Calculations on RhSrBN in P4/nmm, No. 129 with r²SCAN yield an atomic volume of 14.2 Å³ per atom.

With r2SCAN+rVV10, we obtain for C3H8AgN5S3 in C2/c, No. 15 a NN N–H separation of 1.01 Å, a NN C–N separation of 1.18 Å, a NN C–S separation of 1.65 Å and a NN Ag–S separation of 2.46 Å.

In the lab, ZnO (wurtzite, P63mc) shows a defect level below the conduction band of 53 meV (for Al, donor, Zn site). With HSE, we obtain for Al on Zn's site in ZnO in P63mc (site 2b at 1/3 2/3 0.17) a (0/+) CTL above the VBM of 2.41 eV and a (0/+) CTL below the CBM of 0.03 eV.

As measured, CdSiAs2 (I-42d) has a band gap of 1.6 eV. Calculations on chalcopyrite CdSiAs2 in I-42d, No. 122 with PBEsol0 yield a theoretical minimum direct energy gap of 1.994 eV.

Calculations on ScYI4 in P2/m, No. 10 with r2SCAN+rVV10 yield a magnetic moment of 0.00 Bohr magnetons per atom.

Calculations on RuLi3 in P63/mmc, No. 194 (on the lattice of Mg3Ru) with GGA-PBEsol yield a D(E) averaged from about 0.2 eV below to about 0.2 eV above EF of 1.051 states/eV per atom, a spin polarization near EF of -72.09 % and a maximum local spin moment of 1.266 Bohr magnetons.

With r2SCAN and HSE06, we obtain for IrK4O4 in C2/m, No. 12 an ε(0) of 7.2.

Calculations on TaB2 on In2AsP(001) with r²SCAN yield an interfacial energy per unit area (γ_int) of 1.13 J/m².

With PET-OMat-S (machine-learned potential), we obtain for TiFe2Ga5 in I4/mmm a lowest q = 0 optical phonon frequency ν_opt (minus sign if imaginary) of 97.99 cm⁻¹.

With HSE, we obtain for NbFeMnCaN4 in P-421m, No. 113 a theoretical minimum direct band gap of 0.36 eV.

Calculations on MnGe4S5 in I4 with DFT-LDA (remark: not the ground state) yield a maximum local spin moment of 4.017 Bohr magnetons.

Calculations on Sn4InPt3Sr2 in P-4m2, No. 115 with r²SCAN yield a 4d-projected local density of states at the Fermi level per eV per strontium atom of 0.34, a 5d-projected local density of states at the Fermi level per eV per platinum atom of 0.24, a 5s-projected local density of states at the Fermi level per eV per indium atom of 0.064, a 5p-projected local density of states at the Fermi level per eV per indium atom of 0.19, a 5s-projected local density of states at the Fermi level per eV per tin atom of 0.046 and a 5p-projected local density of states at the Fermi level per eV per tin atom of 0.39.

With r²SCAN, we obtain for a gallium substitutional on aluminum paired with an aluminum vacancy in theta-Al2O3 (remark: Ga_Al–v_Al(-3) may not be converged) a (3-/2-) CTL above the VBM of 1.60 eV.

Calculations on Li2CaSiO4 in I-42m with r²SCAN yield a LTC in the direction of easiest heat flow at 300 K from the phonon Boltzmann equation at the r2SCAN level of 8.87 W/m-K.

With r²SCAN, we obtain for Mo5W4 in I4/mmm, No. 139 a 5d-projected local density of states at the Fermi level per eV per tungsten atom of 0.34 and a 4d-projected local density of states at the Fermi level per eV per molybdenum atom of 0.42.

With GGA-PBEsol, we obtain for Na2Se in P63/mmc a K0 of 27 GPa.

Calculations on WTi in P4/nmm, No. 129 with r²SCAN yield a volumetric mass density of 11.7 g cm⁻³.

Calculations on a La(0001) [P63/mmc]/GaN(0001)A [P63mc] stack with r2SCAN+rVV10 (remark: this method failed a lab check: work of separation) yield a work of interfacial separation of 3.56 J/m².

Calculations on La3PuS4 in C2/m with r²SCAN yield an average QTAIM atomic volume of La of 22.5 Å3, an average QTAIM atomic volume of Pu of 22.0 Å3 and an average QTAIM atomic volume of S of 27.3 Å3.

Calculations on Cd3HgS3Te in P3m1, No. 156 (on the lattice of HgMg3S3Te) with GGA-PBEsol yield a GH of 11.56 GPa, an E_Hill of 32.85 GPa, a C11 of 88.22 GPa, a C12 of 65.26 GPa, a C13 of 56.30 GPa and a C33 of 95.07 GPa.

Calculations on monoclinic Cu2SiS3 in Cc, No. 9 with AMSET without the carriers' screening of phonons (r2SCAN's bands fitted to HSE06's, with spin-orbit coupling) yield an AMSET electron drift mobility at T = 600 K of 82 cm²/(V s), an AMSET power factor at 600 K and optimal electron doping of 5.9 μW/(cm K²), a Seebeck coefficient calculated with AMSET at 600 K and an electron concentration of 10¹⁹ cm⁻³ of -256 μV/K, a zT_max (n-type, 600 K, assumed κ_lat) of 0.29, an AMSET electron mobility along the second-best axis at 600 K of 67 cm²/(V s) and an inverse electron lifetime due to polar phonons in the impurity-free crystal at 600 K of 39.3 per ps.

With r²SCAN, we obtain for Sn2FeCa2 in C2/m, No. 12 a plasma energy ħω_p of 0.78 eV, an RMS Fermi velocity of 1.68 ×10⁵ m/s, an electrical resistivity times electron MFP of 146 ×10⁻¹⁶ Ω m², a lowest plasma frequency ωp of 0.74 eV, a ħω_p (max) of 0.83 eV and a ρλ along the most favorable axis of 121 ×10⁻¹⁶ Ω m².

Calculations on 1L-ZrSe2 on a Pd(100) electrode with r2SCAN+rVV10 yield an unrelaxed separation energy per unit area of 1.480 J/m², an equilibrium interlayer distance deq of 2.158 Å, a work function Φ of the contact of 5.182 eV and a vacuum level shift on adding the 2D layer of 0.020 eV.

With r2SCAN+rVV10, we obtain for HgRb2TeS in P21/m, No. 11 a ΔE(VB1–VB2) of 0.07 eV.